First-principles data

Compound, Space group, Method, Result, measured
Ge4 Ir1 Sr2 Zn3, "P-4m2, tetragonal", DFT (r2SCAN), plasma frequency ωp 5.16 eV; square root of the mean-square Fermi velocity 7.03 ×10⁵ m/s; product of resistivity and mean free path 14.2 ×10⁻¹⁶ Ω m²; minimum unscreened plasma frequency 3.34 eV; plasma frequency along the direction where it is highest 5.86 eV; product of bulk resistivity and mean free path (ρ0λ) along the optimal axis 11.4 ×10⁻¹⁶ Ω m², -
Ca3 Mo1 N3, "P63/m, hexagonal", DFT (r2SCAN), plasma frequency ωp 1.14 eV; square root of the mean-square Fermi velocity 1.74 ×10⁵ m/s; product of resistivity and mean free path 72.7 ×10⁻¹⁶ Ω m²; minimum unscreened plasma frequency 0.98 eV; plasma frequency along the direction where it is highest 1.39 eV; product of bulk resistivity and mean free path (ρ0λ) along the optimal axis 55.8 ×10⁻¹⁶ Ω m², -
CaF2-type nickel disilicide, -, DFT (r2SCAN), plasma frequency ωp 5.46 eV; square root of the mean-square Fermi velocity 7.34 ×10⁵ m/s; product of resistivity and mean free path 13.6 ×10⁻¹⁶ Ω m², plasma energy = 4.6 eV (Drude fit to optical constants)
Cu1 Lu1 Rb1 Se3, "Cmcm, orthorhombic", r²SCAN+rVV10, plasma frequency ωp 1.93 eV; square root of the mean-square Fermi velocity 2.29 ×10⁵ m/s; product of resistivity and mean free path 33.9 ×10⁻¹⁶ Ω m²; minimum unscreened plasma frequency 0.97 eV; plasma frequency along the direction where it is highest 2.50 eV; product of bulk resistivity and mean free path (ρ0λ) along the optimal axis 20.4 ×10⁻¹⁶ Ω m², -
Mn1 Te3 Y1, "P21/m, monoclinic", r²SCAN+rVV10, plasma frequency ωp 1.69 eV; square root of the mean-square Fermi velocity 2.94 ×10⁵ m/s; product of resistivity and mean free path 56.6 ×10⁻¹⁶ Ω m²; minimum unscreened plasma frequency 1.36 eV; plasma frequency along the direction where it is highest 1.90 eV; product of bulk resistivity and mean free path (ρ0λ) along the optimal axis 46.1 ×10⁻¹⁶ Ω m², -
As3 Ni4 Sr2 Zn1, "P-4m2, tetragonal", DFT (r2SCAN), plasma frequency ωp 3.76 eV; square root of the mean-square Fermi velocity 4.08 ×10⁵ m/s; product of resistivity and mean free path 15.1 ×10⁻¹⁶ Ω m²; minimum unscreened plasma frequency 2.78 eV; plasma frequency along the direction where it is highest 4.16 eV; product of bulk resistivity and mean free path (ρ0λ) along the optimal axis 12.2 ×10⁻¹⁶ Ω m², -
Co5 Fe1 Ga4, "P4/mmm, tetragonal", DFT (r2SCAN), plasma frequency ωp 4.25 eV; square root of the mean-square Fermi velocity 5.65 ×10⁵ m/s; product of resistivity and mean free path 15.9 ×10⁻¹⁶ Ω m²; minimum unscreened plasma frequency 2.28 eV; plasma frequency along the direction where it is highest 4.95 eV; product of bulk resistivity and mean free path (ρ0λ) along the optimal axis 11.5 ×10⁻¹⁶ Ω m², -
ordered Hf0.5Zr0.5Zn, "P4/mmm, tetragonal", DFT (r2SCAN), plasma frequency ωp 2.18 eV; square root of the mean-square Fermi velocity 4.32 ×10⁵ m/s; product of resistivity and mean free path 46.5 ×10⁻¹⁶ Ω m²; minimum unscreened plasma frequency 2.09 eV; plasma frequency along the direction where it is highest 2.23 eV; product of bulk resistivity and mean free path (ρ0λ) along the optimal axis 44.7 ×10⁻¹⁶ Ω m², -